Simulation summary

Calculations on Ti3PtGa2 (P4/mmm, tetragonal) with r²SCAN yield an average volume per atom of 15.5 Å³ per atom.

Calculations on Pr3Sb5O12 (I-43m, cubic) with r²SCAN yield an average volume per atom of 17.1 Å³ per atom. As measured, it has a volume of 16.80 Å³/atom (diffraction).

With r²SCAN, we obtain for Ni3Sn4 (C2/m, monoclinic) an average volume per atom of 17.7 Å³ per atom. In the lab, it shows a volume of 17.86 Å³/atom (diffraction).

With CHGNet 0.3.0 (machine-learned potential), we obtain for PtNi (Pmmn, orthorhombic) an average volume per atom of 13.4 Å³ per atom.